C40 NbSi2 (P6422): theory against experiment

Volume
- calculated, MS-PBEl: 14.54 Å³/atom
- calculated, PBE+rVV10L: 14.72 Å³/atom
- calculated, PET-OMAD-S (machine-learned potential): 14.4 Å³/atom
- calculated, SevenNet-0 (machine-learned potential): 14.79 Å³/atom
- calculated, HISS+SOC: 14.27 Å³/atom
- calculated, r2SCAN+rVV10: 14.49 Å³/atom
- calculated, WC: 14.47 Å³/atom
- calculated, DFT-PBE: 14.74 Å³/atom
- calculated, DFT (LDA): 14.14 Å³/atom
- calculated, PET-MAD-S 1.6 (machine-learned potential): 14.47 Å³/atom
- calculated, PET-OMat-S (machine-learned potential): 14.81 Å³/atom
- calculated, DFT-HSE06: 14.43 Å³/atom
- calculated, DFT-r2SCAN: 14.56 Å³/atom
- calculated, DFT-PBEsol: 14.38 Å³/atom
- experiment: 14.60 Å³/atom (diffraction)

Entropy at 300 K
- calculated, PET-OMAD-S (machine-learned potential): 66.99 J/(K mol NbSi2)
- calculated, DFT-PBEsol: 63.75 J/(K mol NbSi2)
- experiment: 69.9 J/(mol K) (standard entropy, hexagonal, 298 K)
- experiment: 69.873 J/(mol K) (standard entropy, 298 K)

Heat capacity at 300 K
- calculated, DFT-PBEsol: 65.85 J/(K mol NbSi2)
- calculated, PET-OMAD-S (machine-learned potential): 66.27 J/(K mol NbSi2)
- experiment: 64.6 J/(mol K) (heat capacity, 298.15 K)
- experiment: 15.443 cal/(mol K) (heat capacity, 298 K)

C33
- calculated, DFT-PBEsol: 468.5 GPa
- calculated, PET-OMAD-S (machine-learned potential): 361.9 GPa
- calculated, PET-OMat-S (machine-learned potential): 387.9 GPa
- calculated, DFT-PBE: 441.1 GPa
- calculated, DFT-r2SCAN: 468 GPa
- experiment: 468 GPa (single crystal, resonant ultrasound spectroscopy)

Formation energy
- calculated, DFT-PBEsol: -0.663 eV/atom
- calculated, PBE+rVV10L: -0.59 eV/atom
- calculated, MACE-MPA-0 (machine-learned potential): -0.567 eV/atom
- calculated, SevenNet-0 (machine-learned potential): -0.563 eV/atom
- calculated, r2SCAN+rVV10: -0.563 eV/atom
- calculated, PET-OMat-S (machine-learned potential): -0.538 eV/atom
- calculated, DFT (LDA): -0.643 eV/atom
- calculated, DFT-r2SCAN: -0.535 eV/atom
- calculated, DFT-PBE: -0.564 eV/atom
- calculated, PET-OMAD-S (machine-learned potential): -0.657 eV/atom
- experiment: -138.1 kJ/mol, or -0.4771 eV/atom (formation enthalpy, hexagonal, 298 K)
- experiment: -32.1 kcal/mol, or -0.464 eV/atom (formation enthalpy, 298 K)
- experiment: -138 kJ/mol, or -0.477 eV/atom (formation enthalpy, 298 K)

C13
- calculated, DFT-PBEsol: 82.79 GPa
- calculated, DFT-PBE: 77.91 GPa
- calculated, PET-OMAD-S (machine-learned potential): 90.86 GPa
- calculated, PET-OMat-S (machine-learned potential): 93.17 GPa
- calculated, DFT-r2SCAN: 81.81 GPa
- experiment: 88.3 GPa (single crystal, resonant ultrasound spectroscopy)

Superconducting temperature
- calculated, DFT-r2SCAN: 0.22 K
- calculated, r2SCAN, by McMillan's formula: 0.25 K
- calculated, r2SCAN, by Allen and Dynes formula: 0.25 K
- experiment: 0.13 K

Thermal expansion at 300 K
- calculated, DFT-PBEsol: 6.902 10⁻⁶/K
- calculated, PET-OMAD-S (machine-learned potential): 8.224 10⁻⁶/K
- experiment: 8.4 10⁻⁶/K (hexagonal)
- experiment: 11.7 10⁻⁶/K (273 to 1473 K)
- experiment: 8.5 10⁻⁶/K (hexagonal)

Band gap
- calculated, revTPSS: 0.00 eV
- calculated, DFT-HSE06: 0.00 eV
- calculated, DFT (LDA): 0.00 eV
- calculated, HISS+SOC: 0.00 eV
- calculated, DFT-r2SCAN: 0.00 eV
- calculated, rSCAN: 0.00 eV
- calculated, revPBE: 0.00 eV
- calculated, MS-PBEl: 0.00 eV
- calculated, PBEsol+DMFT: 0.00 eV
- calculated, DFT-PBEsol: 0.00 eV
- calculated, PW91: 0.00 eV
- calculated, DFT-PBE: 0.00 eV
- calculated, LDA (VWN): 0.00 eV
- calculated, vdW-DF-C09: 0.00 eV
- experiment: 0 eV (a metal, no gap)

Bulk modulus
- calculated, PET-OMAD-S (machine-learned potential): 160.9 GPa
- calculated, PET-OMat-S (machine-learned potential): 171 GPa
- calculated, DFT-PBE: 175 GPa
- calculated, DFT-r2SCAN: 184 GPa
- calculated, DFT-PBEsol: 187.7 GPa
- experiment: 191.5 GPa (single crystal, resonant ultrasound spectroscopy)